When beta-silicon nitride ((10-10) in-plane biaxial strain of +1%) is calculated with SevenNet-0+D3(BJ) (machine-learned potential), the average volume per atom is 11 Å3/atom. Experimentally, unstrained Si3N4 (P63/m) has a volume of 10.42 Å³/atom (diffraction).
When zinc blende boron phosphide (under uniaxial strain of +1.6% in the [001] direction) is calculated with r2SCAN, the average volume per atom is 12 Å3/atom. Experiment gives unstrained BP (F-43m) a volume of 11.68 Å³/atom (diffraction).